First-principles data

compound & symmetry & case & method & remark & result & experimental value \\
\hline
scheelite-type NaIO4 & I41/a & - & PBE0 & - & ΔHf -0.55 eV atom⁻¹ & formation enthalpy -429.3 kJ/mol (298.15 K) \\
BiSb3Se6 & P21/m & Se on Bi's site & HSE06 & further charges may be stable & (+/-) defect level above the top of the valence band 0.04 eV; (+/-) defect level below the bottom of the conduction band 0.78 eV & - \\
Y3C2 & R-3m, #166 & -0.8% isotropic strain within the (11-20) plane & r2SCAN & - & atomic volume 21.2 A^3/atom & - \\
MoO3 & I23 & wavelength: 193 & HSE06 & - & index of refraction at λ = 193 nm (HSE06) 1.90; HSE06 birefringence at 193 nm 0.000 & - \\
GeAsSe & Pnna, #52 & - & r2SCAN+rVV10 & - & crystallographic density Dx 4.88 g/cm^3; formation energy with respect to competing phases -23 meV atom⁻¹; atomization energy per atom 3.48 eV atom⁻¹ & density 5.03 g/cm³ (X-ray density, X-ray diffraction) \\
C24H28LiN8S4Sm & I-4 & - & r2SCAN+rVV10 & - & electron DOS mass mde 7.7 m_e; effective conduction band density of states (300 K) 5.3e+20 per cm³; CB1–CB2 separation 0.22 eV; hole eff. mass 6.3 m_e; density of states effective mass of holes 7.8 m_e; effective valence band density of states (300 K) 5.5e+20 per cm³ & - \\
La5Ru19P12 & P-62m, #189 & - & r2SCAN & - & ρ × λ (worst axis) 78.5 ×10⁻¹⁶ Ω m² & - \\
Bi2FeGaO6 & Cm & - & r2SCAN+U & has imaginary modes; without LO-TO splitting & maximum zone-center phonon frequency (no LO-TO splitting) 674 cm-1 & - \\
Heusler YCu2In & Fm-3m, #225 & - & LDA+SOC & - & D(E) averaged from about 0.2 eV below to about 0.2 eV above EF 0.330 states/eV per atom; average electron speed at the Fermi level 6.769 10⁵ m/s & - \\
TiCrSb & Pnma, #62 & - & r2SCAN & - & per-atom electron population of the occupied Ti(3d) states 3.0; barycentre of the filled part of the Ti 3d band referenced to the Fermi energy -1.72 eV; per-atom electron population of the occupied Cr(3d) states 5.1; barycentre of the filled part of the Cr 3d band referenced to the Fermi energy -2.20 eV; per-atom electron population of the occupied Sb(5s) states 1.5; barycentre of the filled part of the Sb 5s band referenced to the Fermi energy -10.77 eV & - \\
TiS3 monolayer on a Cu (111) electrode & - & - & r2SCAN+rVV10 & the sheet didn't stay whole & unrelaxed interfacial cleavage energy 1.928 J/m^2; interlayer spacing at the contact 2.152 angstrom; WF of the contact 4.865 eV; vacuum level shift on adding the 2D layer 0.206 eV & - \\
Y3ZrIr4 & P4/mmm, #123 & - & r2SCAN & - & reflection dip wavelength λ_dip 430 nm; minimum reflectance of the dip 35 % & - \\
FrKNaBi & P-3m1, #164 & - & HSE06 & - & atomic volume 46.0 A^3/atom & - \\
NH4WCl6 & C2/c, #15 & - & r2SCAN+U+rVV10 & - & ΔHf -0.85 eV atom⁻¹ & - \\
Pd2Cu3Ag & P4/mmm, #123 & - & r2SCAN & - & bare Drude plasma energy 5.90 eV; −ε′/ε″ (633 nm) 0.61; solar absorptance of an opaque sample 33 %; VLT (10 nm film) 29 %; hyperbolic spectral bandwidth Δ(ħω) 0.00 eV; ⟨ε2^inter⟩ (800–2500 nm) 34 & - \\
Ge11C & P3m1 & - & MACE-MPA-0 (machine-learned potential) & - & minimum optical phonon frequency ω_min at the Γ point (imaginary modes negative) 39.28 cm-1 & - \\
InP3O9 & Cc, #9 & electrons & HSE06+SOC & - & thermopower at 600 K for a doping level of 1e+18 cm⁻³ -515 μV/K; thermopower at 600 K for a doping level of 1e+19 cm⁻³ -319 μV/K; thermopower at 600 K for a doping level of 1e+20 cm⁻³ -140 μV/K & - \\
AuSbAs & P213, #198 & - & r2SCAN & - & g(EF) 0.47 per eV per atom & - \\
W4ReMo3Sn4 & Amm2, #38 & +1.5% biaxial (100) strain at constant perpendicular cell length & r2SCAN+SOC & - & D(E) averaged from about 0.4 eV below to about 0.4 eV above EF 0.412 states/eV per atom & - \\
YRh & Cmcm, #63 & - & r2SCAN & - & nearest-neighbour Rh–Rh distance 2.74 angstrom; NN Y–Rh separation 2.89 angstrom & - \\
zinc blende InP & F-43m, #216 & selenium–vacancy defect pair (SeP–VP) & HSE06 & shallow levels aren't counted & highest stable charge state 2 e & - \\
Y2SeS2 & C2/c & Cl on S's site & the study of a defect in HSE06 (with r2SCAN+rVV10's lattice and size correction) & - & EC − ED for Cl (HSE06) 0.12 eV; HSE06-calculated depth ΔE of the deepest defect level from the closer of Ec and Ev 0.12 eV & - \\
(100)-oriented Co3Si surface & I4/mmm, #139 & film thickness 3.5 Å & PET-OMat-S (machine-learned potential) & - & surface energy γ 2.29 J/m^2 & - \\
NiMoO4·H2O & C2/c, #15 & - & r2SCAN+U & - & per-atom electron population of the occupied Ni(3d) states 8.2; VBM-referenced center of mass of the occupied Ni 3d partial DOS -2.46 eV; per-atom electron population of the occupied Mo(4d) states 3.4; VBM-referenced center of mass of the occupied Mo 4d partial DOS -4.06 eV; per-atom electron population of the occupied O(2p) states 4.9; VBM-referenced center of mass of the occupied O 2p partial DOS -2.96 eV & - \\
La2O2Te & I4/mmm, #139 & tellurium monovacancy (VTe) & HSE06 & further charges may be stable & (2+/+) defect level above the top of the valence band 1.73 eV; (2+/+) defect level below the bottom of the conduction band 1.04 eV; (+/0) defect level above the top of the valence band 2.27 eV; (+/0) defect level below the bottom of the conduction band 0.51 eV & - \\
Eu6Mg7H26 & C2/m, #12 & - & r2SCAN & has imaginary modes; without LO-TO splitting & maximum zone-center phonon frequency (no LO-TO splitting) 1574 cm-1 & - \\
FeNiIr4Ga2 & P4/mmm, #123 & - & r2SCAN+SOC & - & total spin magnetisation (μ₀M_spin) 0.69 T & - \\
Mn2Rh9Pd & P4/mmm, #123 & - & r2SCAN & - & Mn 3d contribution to N(EF) in states per eV per Mn atom 0.64; Rh 4d contribution to N(EF) in states per eV per Rh atom 1.27; Pd 4d contribution to N(EF) in states per eV per Pd atom 0.68 & - \\
Ca6ZrO8 & Fm-3m, #225 & - & a hybrid's calculation of manganese's light (HSE06 ΔSCF on r2SCAN+U's structure, scaled to measurement) & - & Mn²⁺ photoluminescence (PL) energy 2.101 eV & - \\
ordered CuGaS0.5Te1.5 & C2, #5 & +2% biaxial (001) strain at constant perpendicular cell length & r2SCAN & - & minimum optical phonon frequency ω_min at the Γ point (imaginary modes negative) 65.09 cm-1 & - \\
NbRh6In5 & Cmmm, #65 & - & r2SCAN & - & ⟨ε2^inter⟩ (800–2500 nm) 25 & - \\
Ti3AuCN & P-3m1, #164 & - & r2SCAN & - & atomic volume 12.3 A^3/atom & - \\